1. rhombohedral Au3 Pt2 (R-3m), under biaxial strain of +2% in the (0001) plane, other dimensions fixed: EAM (force field) frequency of the lowest Γ-point optical mode (negative values denote imaginary frequencies) 24.82 cm^-1
2. trigonal La1 Pd1 Pt2 Si2 (P-3m1): MACE-MPA-0 (machine-learned potential) frequency of the lowest Γ-point optical mode (negative values denote imaginary frequencies) 84.14 cm^-1
3. TiSnS2Se2 (Imm2): DFT-PBEsol frequency of the lowest Γ-point optical mode (negative values denote imaginary frequencies) 39.80 cm^-1
4. hexagonal In1 K1 O2 (P6₃/mmc), (11-20) plane strained biaxially by -1%: DFT-PBEsol frequency of the lowest Γ-point optical mode (negative values denote imaginary frequencies) 55.13 cm^-1, average high-frequency dielectric constant 3.963, long-wavelength index of refraction (isotropic average) 1.991
5. cubic Hf1 Pd1 Zn2 (F-43m): DFT-r2SCAN frequency of the lowest Γ-point optical mode (negative values denote imaginary frequencies) 124.9 cm^-1
6. orthorhombic Ni5 Ti1 (Cmmm), uniaxial ε_[001] = -3%, ε⊥ = 0: MACE-MPA-0 (machine-learned potential) frequency of the lowest Γ-point optical mode (negative values denote imaginary frequencies) 151.7 cm^-1
7. Bi3O4Br (P4/mmm): PBEsol+D3 frequency of the lowest Γ-point optical mode (negative values denote imaginary frequencies) 53.63 cm^-1
8. CdHg4S4Se (R3m): PET-OMAD-S (machine-learned potential) frequency of the lowest Γ-point optical mode (negative values denote imaginary frequencies) 17.54 cm^-1
9. orthorhombic Ag2 Cd1 Hf1 Se2 Te2 (Fmm2): DFT-PBEsol frequency of the lowest Γ-point optical mode (negative values denote imaginary frequencies) 23.05 cm^-1
10. hexagonal Co4 Ni1 Pt1 (P6/mmm), pressure: 12 GPa: PET-OMat-S (machine-learned potential) frequency of the lowest Γ-point optical mode (negative values denote imaginary frequencies) 90.44 cm^-1
11. tetragonal As2 In4 N1 P1 (P-4m2): PET-OMAD-S (machine-learned potential) frequency of the lowest Γ-point optical mode (negative values denote imaginary frequencies) 42.10 cm^-1
12. orthorhombic Al1 In1 Ra1 Te4 (I222), uniaxially strained by -2.4% along [100]: DFT-PBEsol frequency of the lowest Γ-point optical mode (negative values denote imaginary frequencies) 18.79 cm^-1
13. trigonal ordered Mg₀.₅Hg₀.₅Te (P3m1), pressure: 2 GPa: DFT-PBEsol frequency of the lowest Γ-point optical mode (negative values denote imaginary frequencies) 19.17 cm^-1, average lattice thermal conductivity at room temperature 1.085 W m-1 K-1, lattice thermal conductivity perpendicular to the c axis at room temperature 1.212 W m-1 K-1, phonon thermal conductivity along the c-axis at room temperature 0.831 W m-1 K-1, κl,avg (300 K, no isotope scattering) 1.088 W m-1 K-1
14. Ba2SrAu (P4/mmm): PET-MAD-S 1.6 (machine-learned potential) frequency of the lowest Γ-point optical mode (negative values denote imaginary frequencies) 43.84 cm^-1
15. tetragonal ordered Ga₀.₂Al₀.₈P (I-4), (001) plane strained biaxially by -0.8%: DFT-PBEsol frequency of the lowest Γ-point optical mode (negative values denote imaginary frequencies) 131.9 cm^-1, average lattice thermal conductivity at room temperature 36.56 W m-1 K-1, lattice thermal conductivity perpendicular to the c axis at room temperature 36.81 W m-1 K-1, phonon thermal conductivity along the c-axis at room temperature 36.07 W m-1 K-1, κl,avg (300 K, no isotope scattering) 37.26 W m-1 K-1
16. tetragonal Ag2 In2 Sb1 Sn1 (P4mm): DFT-r2SCAN frequency of the lowest Γ-point optical mode (negative values denote imaginary frequencies) 21.29 cm^-1
17. monoclinic Ag2 Au2 In1 (C2/m): SevenNet-l3i5 (machine-learned potential) frequency of the lowest Γ-point optical mode (negative values denote imaginary frequencies) 58.27 cm^-1
18. triclinic ordered Al₀.₂₅In₀.₇₅P₀.₅As₀.₂₅Sb₀.₂₅ (P1), uniaxially strained by +1% along [010]: DFT-r2SCAN frequency of the lowest Γ-point optical mode (negative values denote imaginary frequencies) 60.94 cm^-1
19. tetragonal Co1 Fe1 Ga2 Ir2 Zr2 (P-4m2): DFT-HSE06 frequency of the lowest Γ-point optical mode (negative values denote imaginary frequencies) 112.5 cm^-1
20. RbNiSe2 (I-4m2): DFT-PBEsol frequency of the lowest Γ-point optical mode (negative values denote imaginary frequencies) 87.10 cm^-1
21. rhombohedral Al3 Ni1 W2 (R-3m), in the unit cell of Ta₂NiAl₃: DFT-HSE06 (remark: doubtful) frequency of the lowest Γ-point optical mode (negative values denote imaginary frequencies) 104.9 cm^-1
22. rhombohedral Ca1 O6 Sb2 Sn1 (R3), shear strain of +1.5% between the [1-100] and [0001] directions: DFT-PBEsol frequency of the lowest Γ-point optical mode (negative values denote imaginary frequencies) 64.77 cm^-1, average high-frequency dielectric constant 4.484, long-wavelength index of refraction (isotropic average) 2.118
23. orthorhombic Mg1 Pb2 Sn2 Te5 (Imm2): DFT-r2SCAN frequency of the lowest Γ-point optical mode (negative values denote imaginary frequencies) -48.49 cm^-1
24. LiBaOH (P4/nmm): DFT (LDA) frequency of the lowest Γ-point optical mode (negative values denote imaginary frequencies) 83.46 cm^-1, average high-frequency dielectric constant 4.489, long-wavelength index of refraction (isotropic average) 2.119, extraordinary minus ordinary refractive index 0.030
25. tetragonal Ga1 Nb4 Si1 (I422), in the unit cell of Zr₄GaSi: MACE-MPA-0 (machine-learned potential) frequency of the lowest Γ-point optical mode (negative values denote imaginary frequencies) 78.53 cm^-1
26. orthorhombic Ca1 Rh2 Sr1 Zn1 (Imm2): DFT-HSE06 frequency of the lowest Γ-point optical mode (negative values denote imaginary frequencies) 89.73 cm^-1
27. monoclinic O4 Rb4 Ru1 (C2/m): DFT-HSE06 frequency of the lowest Γ-point optical mode (negative values denote imaginary frequencies) 71.38 cm^-1
28. rhombohedral ordered Cd₀.₇₅Hg₀.₂₅S₀.₅Se₀.₅ (R3m), (10-10) plane strained biaxially by +3%: DFT-PBEsol frequency of the lowest Γ-point optical mode (negative values denote imaginary frequencies) 24.69 cm^-1
29. tetragonal Ag1 Ta2 (I4/mmm): BEEF-vdW frequency of the lowest Γ-point optical mode (negative values denote imaginary frequencies) 82.56 cm^-1
30. β-cristobalite-type germanium oxide (I-42d), (001) plane strained biaxially by +3%: DFT-PBEsol frequency of the lowest Γ-point optical mode (negative values denote imaginary frequencies) 144.7 cm^-1, average lattice thermal conductivity at room temperature 9.441 W m-1 K-1, lattice thermal conductivity perpendicular to the c axis at room temperature 11.05 W m-1 K-1 [expt.: GeO2 (P42/mnm): thermal conductivity = 52.9 W/(m K) (film, 1100 nm, along c, 300 K, time-domain thermoreflectance)]
31. rhombohedral S3 Se2 Te1 Ti3 (R3): DFT (LDA) frequency of the lowest Γ-point optical mode (negative values denote imaginary frequencies) 108.9 cm^-1
32. tetragonal Mo3 Nb2 (I4/mmm): N12 frequency of the lowest Γ-point optical mode (negative values denote imaginary frequencies) 100.2 cm^-1